Simulation summary

r2SCAN+rVV10 gives SrCaCuTe3 [Cmcm] an interband ε2 (3 eV) of 1.0 and an interband ε2 (5 eV) of 7.7. r²SCAN predicts that Cr6CN3 [P1] has a resistivity times mean free path along worst axis of 129 ×10⁻¹⁶ Ω m². r2SCAN+rVV10 with HSE06 band edges predicts that a vacancy on the S sublattice (V(S)) in RbPaS3 [Pm-3m] (remark: further charges may be stable) has a zero phonon line (hole capture at charge +1) of 1.12 eV, a relaxation energy (hole capture at charge +1) of 0.27 eV, a mean phonon energy (hole capture at charge +1) of 46 meV, a lower bound on the Huang Rhys factor (hole capture at charge +1) of 5.9, a classical barrier to nonradiative capture (hole capture at charge +1) of 0.67 eV and an emission peak if radiative (hole capture at charge +1) of 0.85 eV. HSE06 gives LiS [P63/mmc] (+3% biaxial strain in the (0001) plane) a volume of 17.2 Å³/atom. r²SCAN predicts that Y3GaN [Pm-3m] has a bulk modulus of 95 GPa. r²SCAN predicts that K2AcReO6 [Fm-3m] has an electrons per atom (filled shells, Re 5d) of 3.8, a band centre from the valence band top (filled shells, Re 5d) of -4.59 eV, an electrons per atom (filled shells, O 2p) of 4.8 and a band centre from the valence band top (filled shells, O 2p) of -1.91 eV. TM predicts that a neutral S-on-Se antisite defect (S(Se)) (site 1 of 5) in Ta2Mo2S3Se5 [P3m1] (simulation box of 48 atoms) has a density of states within about 0.4 eV of the Fermi level of 0.364 states/eV per atom. r2SCAN+D3(BJ) predicts that a sheet of NbSeSI2 [P-1] (2 layers) has a cleavage energy of 0.26 J/m2. r2SCAN+rVV10 gives K6Tl2Sb3 [C2/c] an electron mass (at 7° from a) of 1.0 m_e, an electron mass (at 7° from the normal to the ab plane) of 1.7 m_e and an electron mass (along b) of 5.4 m_e. HSE06 gives Ti2ZrVGe2 [P-4m2] (under biaxial strain of -1.5% in the (001) plane, other dimensions fixed) a computed band gap of 0.00 eV. r2SCAN+rVV10 predicts that La5AuS4 [C2/m] has a states at Fermi level with spin-orbit coupling of 0.63 per eV per atom. r²SCAN gives Sc2SbTe [P63/mmc] a magnetic moment of 0.00 μB/atom. r²SCAN gives CaYAg10 [Pmmm] a states at the Fermi level of 0.49 per eV per atom. r²SCAN gives Na3Hg2 [P42/mnm] a resistivity times mean free path along worst axis of 30.4 ×10⁻¹⁶ Ω m². rev-vdW-DF2 gives SnGe3 [Imm2] a volume of 26.3 Å³/atom. PBEsol predicts that MgZr3N [Pm-3m] has a lowest optical phonon at the zone centre (negative if imaginary) of 175.2 cm⁻¹, an electron-phonon coupling constant λ of 0.304 and an electrons' mean free path at 300 K of 6.053 nm. r²SCAN predicts that Y2MgAl2 [P4/mbm] has a permittivity at 633 nm (ε1) of -3.7 and a permittivity at 633 nm (ε2) of 16. r²SCAN predicts that LaNb2O6 [C2/m] has a volume of 14.2 Å³/atom. HSE06 gives BaNiCr2O8 [R-3] a computed band gap of 3.69 eV. r²SCAN predicts that Sc2Co3Si5 [C2/c] has a states at the Fermi level per eV per atom of its element (Sc 3d) of 0.37, a states at the Fermi level per eV per atom of its element (Co 3d) of 0.42 and a states at the Fermi level per eV per atom of its element (Si 3p) of 0.12. HSE06 gives Ca2OsO6 [P42/mnm] a computed band gap of 2.02 eV. r²SCAN predicts that CaYPt2 [Pmn21] has a states at the Fermi level per eV per atom of its element (Ca 3d) of 0.23, a states at the Fermi level per eV per atom of its element (Y 4d) of 0.42 and a states at the Fermi level per eV per atom of its element (Pt 5d) of 0.091. PET-OMAD-S (machine-learned potential) predicts that BaAl2Te4 [P4/nbm] has a formation energy of -0.86 eV/atom. PET-OMat-S (machine-learned potential) predicts that Y2ScZn [P4mm] has a volume of 25.8 Å³/atom. PBEsol predicts that HoBi2O4Cl [P4/mmm] has a formation energy of -2.05 eV/atom. r²SCAN predicts that the (120) facet of Cu3AsSe2S2 [Pmn21] has a surface energy of 0.24 J/m2. r²SCAN predicts that La2Rh2Zn [C2/c] has a shear modulus of 22.9 GPa, a Young's modulus of 63.2 GPa, a Poisson ratio of 0.38, a density of 8.29 g/cm³, a hydrostatic bulk modulus of 84.9 GPa and a universal anisotropy index of 0.99. r2SCAN+U predicts that CuMn2CrO6 [P1] has a mean phonon frequency (Cu) of 195 cm-1, a mean phonon frequency (Mn) of 294 cm-1, a mean phonon frequency (Cr) of 322 cm-1 and a mean phonon frequency (O) of 448 cm-1. r²SCAN predicts that Hf2Fe2Si2C [C2/m] has a field gradient Vzz (Si) of 3.25 ×10²¹ V/m², a field gradient's asymmetry (Si) of 0.52, a field gradient Vzz (C) of -2.93 ×10²¹ V/m² and a field gradient's asymmetry (C) of 0.31. r2SCAN+U predicts that a neutral vacancy on the P sublattice (V(P)) in SrNiP2O7 [P21/c] (Wyckoff 4e, x = 0.33, y = 0.2, z = 0.02, phosphorus-rich growth conditions) has a unrelaxed formation energy of 16.34 eV and a change of net moment of 1 μB. r²SCAN gives Ti2ZnGa3 [Cmmm] a highest phonon energy of 38 meV. As measured, unstrained V9O17 (P-1) has a volume of 9.96 Å³/atom (diffraction). SevenNet-l3i5 (machine-learned potential) gives Magnéli phase V9O17 (+0.75% (001) biaxial strain) a volume of 10.6 Å³/atom.